Task: estimate the r2SCAN+U result for Cs₄KNiO₄ (space group P2₁/c, No. 14) (remark: the magnetic order is undecided).
Answer: maximum local moment m_max 1.86 μ_B and magnetic polarization J 0.00 T

Q: What does r²SCAN give for MgCoNi (space group Amm2, No. 38)?
A: The maximum local moment m_max is 1.87 μ_B, the magnetic polarization J is 0.61 T, the Fermi-level spin polarization magnitude is 45 % and the min(E_non-FM) − E_FM is 15 meV per magnetic atom.

Task: estimate the r²SCAN result for FeCo₇ (space group Im-3m, No. 229).
Answer: maximum local moment m_max 3.00 μ_B, magnetic polarization J 2.15 T, Fermi-level spin polarization magnitude 69 % and min(E_non-FM) − E_FM 187 meV per magnetic atom

Q: What does r²SCAN give for Ni2In-type MnPtGa?
A: The maximum local moment m_max is 4.03 μ_B, the magnetic polarization J is 1.05 T, the Fermi-level spin polarization magnitude is 2 % and the min(E_non-FM) − E_FM is 8 meV per magnetic atom.
In the lab, it shows a saturation moment per atom of 1.05 μB (Ni2In type, powder, magnetometry).

Task: estimate the r2SCAN+U result for alpha-Mn₂O₃ (space group Pbca, No. 61).
Answer: maximum local moment m_max 3.43 μ_B and magnetic polarization J 1.76 T
In the lab, it shows an ordered moment of 3.1 μB (for Mn, 2 K, neutron powder diffraction).

Task: estimate the r²SCAN result for TlFe2Cl6 (space group C2/c).
Answer: maximum local moment m_max 3.59 μ_B, magnetic polarization J 0.00 T and min(E_non-FM) − E_FM -5 meV per magnetic atom

Task: estimate the r2SCAN+rVV10 result for RuIrTeO₆ (space group P312, No. 149).
Answer: maximum local moment m_max 0.59 μ_B, magnetic polarization J 0.12 T, Fermi-level spin polarization magnitude 92 % and min(E_non-FM) − E_FM 8 meV per magnetic atom

Q: What does r²SCAN give for CsCe₁₂O₂₄ (space group P-3m1, No. 164) (remark: the magnetic order is undecided)?
A: The maximum local moment m_max is 0.39 μ_B, the magnetic polarization J is 0.02 T, the Fermi-level spin polarization magnitude is 79 % and the min(E_non-FM) − E_FM is 0.0 meV per magnetic atom.

Q: What does HSE06 give for NbSiO₄ (space group I4₁/amd, No. 141)?
A: The maximum local moment m_max is 0.56 μ_B, the magnetic polarization J is 0.00 T and the min(E_non-FM) − E_FM is -15 meV per magnetic atom.

Q: What does r2SCAN+rVV10 give for VCu₂Bi (space group I4/mmm, No. 139)?
A: The maximum local moment m_max is 1.22 μ_B, the magnetic polarization J is 0.00 T and the Fermi-level spin polarization magnitude is 0.00 %.

Q: What does r²SCAN give for NiPd₂Ag (space group P4/mmm, No. 123) (remark: the magnetic order is undecided)?
A: The maximum local moment m_max is 1.08 μ_B, the magnetic polarization J is 0.00 T, the Fermi-level spin polarization magnitude is 0.00 % and the min(E_non-FM) − E_FM is -1 meV per magnetic atom.

Q: What does r²SCAN give for Ti₂MnFe₃ (space group R-3m, No. 166)?
A: The maximum local moment m_max is 2.80 μ_B, the magnetic polarization J is 0.99 T and the Fermi-level spin polarization magnitude is 1 %.